{"compound": "yttrium zirconium lead selenide (YZr4Pb3Se)", "space_group": "Cmcm", "method": "r2SCAN", "ΔE_f [eV atom⁻¹]": -0.76}
{"compound": "Pt2Si", "space_group": "I4/mmm", "system": "+3% biaxial strain in the (001) plane", "method": "r2SCAN", "remark": "without LO-TO splitting", "maximum zone-center phonon frequency (no LO-TO splitting) [1/cm]": 329}
{"compound": "wurtzite-derived Mg2SbN3", "space_group": "Cmc21", "method": "HSE06", "computed min. direct gap [eV]": 2.70}
{"compound": "KCdBi", "space_group": "P4/nmm", "method": "r2SCAN+rVV10", "mean atomic volume [Å³/atom]": 33.0}
{"compound": "lithium zinc fluoride (Li2ZnF4)", "space_group": "Cmmm", "method": "rev-vdW-DF2", "mean atomic volume [Å³/atom]": 10.6}
{"compound": "copper tantalum sulfide", "space_group": "I-42m", "method": "PBEsol", "computed direct band gap [eV]": 0.716}
{"compound": "chalcopyrite magnesium germanium arsenide", "method": "HSE06", "computed min. direct gap [eV]": 1.50, "volumetric mass density [g/cm3]": 4.14, "formation energy with respect to competing phases [meV/atom]": 7}
{"compound": "K8TeSe3", "space_group": "Pm-3m", "method": "PBEsol", "signed birefringence (n_ε − n_ω)": 0.000}
{"compound": "Mg-Ni-Cd compound MgNi4Cd", "space_group": "F-43m", "method": "PBEsol", "magnetic moment per atom [μB per atom]": 0.00}
{"compound": "Ac-Ir compound AcIr", "space_group": "Cmcm", "system": "NSP calculation", "method": "r2SCAN+rVV10", "volumetric mass density [g/cm3]": 13.45, "cohesive energy [eV atom⁻¹]": 6.33, "DOS at the Fermi level [per eV per atom]": 0.307}
{"compound": "potassium aluminum antimonide (K3AlSb2)", "space_group": "Ibam", "method": "PBE", "volumetric mass density [g/cm3]": 2.77, "formation energy with respect to competing phases [meV/atom]": -23, "cohesive energy [eV atom⁻¹]": 2.35}
{"compound": "Gd-Mg-Au compound GdMgAu", "space_group": "P-62m", "method": "r2SCAN+rVV10", "ΔE_f [eV atom⁻¹]": -0.67}
{"compound": "antifluorite sodium sulphide", "system": "under biaxial strain of -1% in the (001) plane", "method": "PBEsol", "bulk modulus B_0 [GPa]": 32, "experiment": "unstrained Na2S (antifluorite, Fm-3m): bulk modulus 49.4 GPa (isothermal, literature value used as model input)"}
{"compound": "magnesium gallium telluride (MgGa2Te4)", "space_group": "I-42m", "method": "r2SCAN", "high-frequency relative permittivity": 7.90, "min ω_opt(Γ) [1/cm]": 59, "maximum phonon frequency ω_max at Γ (with NAC) [1/cm]": 266}
{"compound": "silver barium oxide (Ag2BaO4)", "space_group": "I41/amd", "method": "r2SCAN", "computed band gap [eV]": 1.29}
{"compound": "SnGe3", "space_group": "P-4m2", "system": "+1% biaxial strain in the (100) plane", "method": "PBE", "lowest zone-centre optic mode frequency (negative when imaginary) [1/cm]": 60.90}
{"compound": "SC16 copper(I) chloride", "method": "r2SCAN+rVV10", "volumetric mass density [g/cm3]": 4.85, "cohesive energy [eV atom⁻¹]": 3.30, "experiment": "CuCl (F-43m): density 4.19 g/cm³, cohesive energy 3.1 eV per atom"}
{"compound": "Ba-Mg-Sn compound BaMg2Sn2", "space_group": "P4/nmm", "method": "PBE", "volumetric mass density [g/cm3]": 4.74, "formation energy with respect to competing phases [meV/atom]": -25, "cohesive energy [eV atom⁻¹]": 2.74, "DOS at the Fermi level [per eV per atom]": 0.23}
{"compound": "titanium chromium hydride (Ti2CrH6)", "space_group": "Fm-3m", "method": "r2SCAN", "volumetric mass density [g/cm3]": 4.23, "formation energy with respect to competing phases [meV/atom]": 91, "cohesive energy [eV atom⁻¹]": 3.26, "DOS at the Fermi level [per eV per atom]": 0.29}
{"compound": "anatase titanium dioxide", "method": "r2SCAN", "mean atomic volume [Å³/atom]": 11.4, "experiment": "volume 11.36 Å³/atom (diffraction)"}
{"compound": "α-titanium trichloride", "system": "free-standing 2D crystal, N = 2 layers", "method": "PBE+D3(BJ)", "cleavage energy E_cl [J/m2]": 0.25}
{"compound": "lonsdaleite silicon", "method": "PBEsol", "mean atomic volume [Å³/atom]": 20.1, "experiment": "Si (Fd-3m): volume 20.02 Å³/atom (diffraction)"}
{"compound": "calcium yttrium carbide (CaY2C)", "space_group": "P-3m1", "system": "NSP calculation", "method": "r2SCAN", "modulus of rigidity (G) [GPa]": 21, "Young's modulus of elasticity [GPa]": 55}
{"compound": "zinc-blende cadmium telluride", "space_group": "F-43m", "system": "-3% uniaxial strain parallel to [001]", "method": "PET-OMat-S (machine-learned potential)", "energy difference ΔE with respect to the unstrained lattice [meV/atom]": 2.064, "applied uniaxial stress (σ > 0 for tension) [GPa]": -0.624}